At the r2SCAN + spin-orbit coupling level, ScSeS (P-1) shows a Seebeck coefficient S of the undoped material in its most conductive direction at 900 K of -88 μV/K, an intrinsic S at T = 900 K along the principal axis with the second-largest σ of 723 μV/K and a Seebeck coefficient S of the undoped material at 900 K along the principal axis of lowest conductivity of 128 μV/K.

According to DFT (r2SCAN), monoclinic GaCaSb2 (C2/m) has a mass density of 5.14 g cm⁻³, an E_compound − E_competing phases of 120 meV/atom, an atomization energy per atom of 3.05 eV/atom and a density of states at the Fermi level of 0.21 per eV per atom.

According to DFT (r2SCAN), tetragonal Rh5TiSc2B2 (P4/mbm) has an elastic stiffness constant C11 of 351 GPa, an elastic stiffness constant C12 of 144 GPa, an elastic stiffness constant C13 of 147 GPa, an elastic stiffness constant C33 of 355 GPa, an elastic stiffness constant C44 of 102 GPa and an elastic stiffness constant C66 of 125 GPa.

According to r2SCAN + spin-orbit coupling, trigonal Ag2CaS2 (P-3m1) has a ni at 900 K of 3.2e+16 per cm³.

At the DFT (r2SCAN) level, NiAg2CuO4 (P2/m) (-1% biaxial strain in the (001) plane) shows a net magnetic moment μ of 0.33 Bohr magnetons per atom.

According to r2SCAN+rVV10, ScInS3 (P21/m) has a bulk elastic modulus of 32 GPa.

At the DFT (r2SCAN) level, monoclinic MoNb2Ta3 (P2_1/m) shows a lightness in the CIE L*a*b* color space of 77, a redness (a*) of 2, a CIELAB yellow-blue coordinate b* of 0.00 and a C*ab of 2.

At the r2SCAN+U level, monoclinic SrFePO4F2 (P2_1/c) shows an elastic stiffness constant C46 of -8.1 GPa.

According to DFT (r2SCAN), a random alloy of Cr0.75Ni0.25Si (P2_13) has a formation energy from the elements of -0.22 eV/atom.

At the r2SCAN+rVV10 level, stannite ZnCu2SiTe4 (I-42m) shows a r.m.s. amplitude of thermal vibration of Cu along the c-axis at T = 298 K of 0.126 Å, a root-mean-square displacement of copper perpendicular to the c axis at 298 K of 0.123 Å, a r.m.s. amplitude of thermal vibration of Zn along the c-axis at T = 298 K of 0.122 Å, a root-mean-square displacement of zinc perpendicular to the c axis at 298 K of 0.120 Å, a r.m.s. amplitude of thermal vibration of Si along the c-axis at T = 298 K of 0.095 Å and a root-mean-square displacement of silicon perpendicular to the c axis at 298 K of 0.098 Å.

According to AM05, calcium metagermanate perovskite (Pnma) has a cell parameter a of 5.304 Å, a unit-cell edge length b of 7.454 Å and a unit-cell edge length c of 5.261 Å. When CaGeO3 (Pnma) is measured, a = 5.261, b = 5.27, c = 7.447 Å (orthorhombic GdFeO3-type perovskite, single crystal, 300 K, Pbnm setting, single-crystal X-ray diffraction, on the paper's own axes).

At the r2SCAN+rVV10 level, orthorhombic ThLa2Se5 (Pnma) shows an n-type DOS effective mass of 0.78 m₀, a NC (300 K) of 1.7e+19 per cm³, an energy separation between the two lowest conduction bands of 0.27 eV, a hole mass of 0.71 m₀, an effective hole mass for density of states calculations of 0.71 m₀ and a valence band effective density of states Nv at room temperature of 1.5e+19 per cm³.

According to DFT (r2SCAN), LaCuSi2 (Cmcm) has an unscreened Drude plasma energy of 3.46 eV, a minimum unscreened ħω_p over polarizations of 2.37 eV, a lowest plasmon energy ħω_pl of 14.74 eV, a plasmonic quality factor −ε1/ε2 at 633 nm of 0.08, an αs (opaque sample) of 42 % and a luminous transmittance T_lum for a 10 nm thin film of 24 %.

According to r2SCAN+rVV10, orthorhombic C8H12N2S2Zn2 (Cmc2_1) has a Pugh's ratio B/G of 1.85, a longitudinal sound velocity vL of 4.82 km s⁻¹, a S-wave velocity VS of 2.70 km s⁻¹, an average sound speed v_avg of 3.01 km s⁻¹, a Debye temperature θD of 424 K and a minimum lattice thermal conductivity κ_min of 1.3 W/mK.

According to DFT (r2SCAN), cubic NbBi12O20 (I23) has a mean linear expansion coefficient α at 1000 K of 15.7 ×10⁻⁶ K⁻¹.

According to r2SCAN shifted to the HSE06 gap + spin-orbit coupling, rhombohedral BiGa3B4O12 (R32) has an index of refraction at 589 nm for light polarized perpendicular to the c-axis of 1.98 and a refractive index n in the crystallographic c direction at λ = 589 nm of 1.90.

According to r2SCAN+rVV10, monoclinic HgCu2SiTe3S (Cm) (at 300 K) has a κL ∥ a (within one 100 nm grain) of 0.98 W/mK, a lattice thermal conductivity along the b axis within a single 100 nm grain of 0.91 W/mK and a c-axis κph within one 100 nm crystallite of 0.83 W/mK.

According to DFT (r2SCAN), orthorhombic Al4PtLa (Cmcm) has a width of the photon-energy range with hyperbolic dispersion of 0.00 eV and a mean imaginary dielectric constant ε₂ due to interband transitions at wavelengths of 800 to 2500 nm of 38.

According to hybrid DFT (HSE06), the point defect F_S in rhombohedral thallium bismuth disulfide (R-3m) has a transition level ε(+/0) measured from the VBM of 0.83 eV and a transition level ε(+/0) measured down from the CBM of 0.00 eV.

According to DFT (r2SCAN), monoclinic PaCe2Na3S6 (C2/m) has a calculated energy band gap of 0.00 eV.

At the HSE06+D3(BJ) level, C20H20F6O4PS12 (P-1) (+1.5% uniaxial strain along [010], other dimensions held) shows a DOS near EF (about ±0.4 eV) of 0.059 states/eV per atom.

At the r2SCAN+U level, Mn3FeO8 (P63mc) shows a magnetization of 0.38 T.

According to r2SCAN+rVV10 with HSE06 band edges, cubic Fe (110)/hexagonal MoSe2 (0001) (remark: this method failed a lab check: a barrier's change between two metals on one substrate) has a φBn of 0.58 eV and a φBp of 0.82 eV.

According to DFT (r2SCAN), tetragonal divanadium pentoxide (P4_2/mbc) (face: (1 0 1)) (remark: with most of the surface rearranged) has an average surface energy γ_avg of the Wulff particle of 0.18 J m⁻², a largest {hkl} Wulff area fraction of 72 %, an equilibrium crystal shape (ECS) flatness of 1, an elongation of the equilibrium crystal shape of 2.92, a sphericity Ψ of the equilibrium particle shape of 0.77 and a formation energy of a 5 nm nanoparticle of -2.431 eV/atom.